Calculated properties

With r2SCAN, we obtain for CoHfC [P$\bar{6}$2m] an energy above hull (E$_{hull}$) of 370 meV per atom, a cohesive energy E$_{c}$ of 6.59 eV per atom, a D(E$_{F}$) of 0.21 per eV per atom, an unenhanced Sommerfeld coefficient γ of 1.50 mJ/(mol K²), a calculated density of 12.45 g/cc and a SOC-corrected formation energy of -0.355 eV per atom. Calculations on YLa$_{14}$Sr [P4/mmm] with r2SCAN yield an energy above hull (E$_{hull}$) of 19 meV per atom, a cohesive energy E$_{c}$ of 3.79 eV per atom, a D(E$_{F}$) of 1.16 per eV per atom, an unenhanced Sommerfeld coefficient γ of 44.0 mJ/(mol K²) and a calculated density of 5.65 g/cc. Calculations on IrSF [P61] with PET-MAD, harmonic, at constant volume, on a structure that the potential relaxed and DFT didn't yield a constant-volume heat capacity C$_{V}$ at 298 K (MLIP, harmonic approximation) of 62.7 J/(mol K). Calculations on niobium arsenide (NbAs) [I4$_{1}$md] with PBEsol+DMFT yield a linear specific heat coefficient γ of 0.304 mJ/(mol K²). Experimentally, it has a Sommerfeld coefficient of 0.09 mJ/(mol K²) (below 7 K, by thermal relaxation calorimetry, on three single crystals together). Calculations on NiTiB [Cmcm] with r2SCAN, quasi-harmonic to first order, at constant pressure, with the electrons' part, if any yield a heat capacity at constant pressure at 300 K (r2SCAN) of 60.0 J/(mol K). With PBEsol+DMFT, we obtain for a (110)-oriented Ga$_{3}$Co$_{4}$Ge surface [P4/mmm] (film 4.0 angstroms in thickness) a linear specific heat coefficient γ of 81.20 mJ/(mol K²). With r2SCAN, we obtain for KMoO$_{6}$As [Pnma] a vibrational contribution to the entropy at 50 K of 17.1 J/(mol K), a vibrational contribution to the entropy at 100 K of 55.8 J/(mol K), a vibrational contribution to the entropy at 200 K of 129.6 J/(mol K), a vibrational contribution to the entropy at 298 K of 189.9 J/(mol K), a vibrational contribution to the entropy at 600 K of 320.4 J/(mol K) and a vibrational contribution to the entropy at 1000 K of 428.4 J/(mol K). With r2SCAN+rVV10, harmonic, we obtain for Pb$_{2}$Mg$_{2}$AsP$_{3}$ [C2] a zero-point energy E$_{ZP}$ from r2SCAN phonons of 37.0 meV per atom and a S$_{vib}$(298 K, r2SCAN) of 263.2 J/(mol K). With r2SCAN, we obtain for KBi(NH3) [Cm] an energy above hull (E$_{hull}$) of 12 meV per atom, a cohesive energy E$_{c}$ of 2.87 eV per atom, a D(E$_{F}$) of 0.13 per eV per atom, an unenhanced Sommerfeld coefficient γ of 1.86 mJ/(mol K²), a calculated density of 3.99 g/cc and a SOC-corrected formation energy of -0.385 eV per atom. Calculations on TiGaSi [Cmcm] (-1.2% biaxial strain in the (001) plane) with PBEsol+DMFT yield a linear specific heat coefficient γ of 4.344 mJ/(mol K²). Calculations on AlTiSc$_{2}$ [P4/mmm] with r2SCAN yield an energy above hull (E$_{hull}$) of 59 meV per atom, a cohesive energy E$_{c}$ of 4.32 eV per atom, a D(E$_{F}$) of 0.61 per eV per atom, an unenhanced Sommerfeld coefficient γ of 5.72 mJ/(mol K²) and a calculated density of 3.38 g/cc. With r2SCAN+rVV10, we obtain for amorphous Hf56La23Al21 oxide (remark: a learned potential made the glass) a lattice vibrational entropy at 300 K of 2.44 k_B per atom and a zero-point vibrational energy (ZPVE) of 68.1 meV per atom. With r2SCAN, we obtain for Ge$_{3}$O$_{4}$ [P4$_{2}$/mbc] a heat capacity at constant volume (50 K) of 21.0 J/(mol K), a heat capacity at constant volume (100 K) of 55.3 J/(mol K), a heat capacity at constant volume (200 K) of 107.1 J/(mol K), a heat capacity at constant volume (298 K) of 135.1 J/(mol K), a heat capacity at constant volume (600 K) of 162.4 J/(mol K) and a heat capacity at constant volume (1000 K) of 170.1 J/(mol K). Calculations on Ta3SiC [Pnma] (double counting: fixed, bands: r2scan, kelvin: 600) with r2SCAN+DMFT at 600 K with a fixed double counting yield a share of the density of states projected onto magnetic ions at the poorer gap edge in dynamical mean-field theory (0 if there is no gap or a wide band sets it) of 0.00 % and an electronic heat capacity coefficient by DMFT of 3.70 mJ/(mol K²). Calculations on TlTi$_{3}$ [I4/mmm] with PBEsol+DMFT at 600 K with a fixed double counting yield a share of the density of states projected onto magnetic ions at the poorer gap edge in dynamical mean-field theory (0 if there is no gap or a wide band sets it) of 0.00 % and an electronic heat capacity coefficient by DMFT of 9.32 mJ/(mol K²). Calculations on Pt$_{3}$IrY$_{2}$Ge$_{4}$ [P$\bar{4}$m2] with r2SCAN yield an energy above hull (E$_{hull}$) of 14 meV per atom, a cohesive energy E$_{c}$ of 5.71 eV per atom, a D(E$_{F}$) of 0.44 per eV per atom, an unenhanced Sommerfeld coefficient γ of 10.3 mJ/(mol K²), a calculated density of 11.44 g/cc and a SOC-corrected formation energy of -0.906 eV per atom.